DFT results

monoclinic ZnCdSe4 in P2_1/c, no. 14, +4.5% shear strain between [001] and [010]
functional: CAM-B3LYP
calculated bandgap: 4.32 eV

C2N2O3 in Pnma
functional: DD-RSH-CAM
calculated bandgap: 7.21 eV

cubic HfTa in Pm-3m, no. 221, -1.5% biaxial strain in the (001) plane
functional: HSEsol
calculated bandgap: 0.00 eV

tetragonal Pt in I4/mmm, no. 139
functional: HSE12
calculated bandgap: 0.00 eV
lab value: Pt (Fm-3m): band gap 0 eV (a metal, no gap)

cubic PtGe2 in Fm-3m, no. 225, on the lattice of PtSn2
functional: HSE12s+SOC
calculated bandgap: 0.00 eV
lab value: unstrained PtGe2 (Pnnm): band gap 0 eV (metallic, no gap)

cubic La3RhIn4 in Im-3m, no. 229
functional: PBEsol+DMFT
calculated bandgap: 0.00 eV

SrCu2SiS4 in P-421m
functional: HSEsol
calculated bandgap: 0.00 eV
lab value: SrCu2SiS4 (trigonal): band gap 3.04 eV

monoclinic Mn2F7 in C2/m, no. 12
functional: hybrid DFT (HSE06)
calculated bandgap: 2.11 eV

FrInSn in P4/nmm
functional: hybrid DFT (HSE06)
calculated bandgap: 0.00 eV

hexagonal InGaSe3 in P6_1, no. 169
functional: hybrid DFT (HSE06)
calculated bandgap: 2.33 eV

Al2SSe2 in Cc
functional: TPSSh
calculated bandgap: 3.59 eV

cubic RuSn in P2_13, no. 198
functional: hybrid DFT (HSE06)
calculated bandgap: 0.42 eV

orthorhombic Cd2Zn3S2Se3 in Imm2, no. 44, +0.5% biaxial strain in the (001) plane
functional: DFT (LDA)
calculated bandgap: 0.76 eV

triclinic SrAs2SeS3 in P1, no. 1
functional: GW (G0W0@HSE06)
calculated bandgap: 2.65 eV

tetragonal NaLa(O2)2 in I4_1/amd, no. 141
functional: hybrid DFT (HSE06)
calculated bandgap: 5.10 eV

rhombohedral SrCdAsI in R-3m, no. 166, -2% biaxial strain in the (0001) plane
functional: r²SCAN+rVV10
calculated bandgap: 1.29 eV

triclinic HgGaBr4 in P-1, no. 2, at 4.5 GPa
functional: DFT (r2SCAN)
calculated bandgap: 2.71 eV

monoclinic Y3ScTe8 in C2, no. 5
functional: DFT (LDA)
calculated bandgap: 0.00 eV

C14H10N4 in P-1
functional: hybrid DFT (HSE06)
calculated bandgap: 3.46 eV

trigonal Cd3ZnS3Se in P3m1, no. 156
functional: DFT-PBEsol
calculated bandgap: 0.72 eV

rhombohedral Co2PdSn4 in R-3m, no. 166
functional: DFT-PBEsol
calculated bandgap: 0.00 eV

cubic Ag3Ga3W2O12 in Ia-3d, no. 230
functional: r²SCAN+U
calculated bandgap: 1.87 eV

cubic YCu3Pt4O12 in Im-3, no. 204
functional: hybrid DFT (HSE06)
calculated bandgap: 0.00 eV

Cs2O in P-3m1
functional: PBE0
calculated bandgap: 2.78 eV
lab value: Cs2O (R-3m): band gap 2.0 eV (n-type)

tetragonal HfSbBi in P4/nmm, no. 129
functional: mBEEF
calculated bandgap: 0.00 eV

tetragonal K2Sc2Sb2S in I4/mmm, no. 139
functional: hybrid DFT (HSE06)
calculated bandgap: 0.00 eV

monoclinic Ag3Al2GaO6 in C2/m, no. 12
functional: hybrid DFT (HSE06)
calculated bandgap: 2.61 eV

tetragonal BaRhIrAl2 in I-4m2, no. 119, on the lattice of BaRhIrSn2
functional: hybrid DFT (HSE06)
calculated bandgap: 0.00 eV

orthorhombic Mg3MnO4 in Pmmm, no. 47, +1.6% biaxial strain in the (010) plane
functional: SCAN+rVV10
calculated bandgap: 2.21 eV

monoclinic CsNa2Be6(BO3)5 in C2, no. 5
functional: DFT (r2SCAN)
calculated bandgap: 5.01 eV

YAsO4 in P21/c
functional: hybrid DFT (HSE06)
calculated bandgap: 6.13 eV

monoclinic LiScOS in P2_1/c, no. 14
functional: hybrid DFT (HSE06)
calculated bandgap: 3.94 eV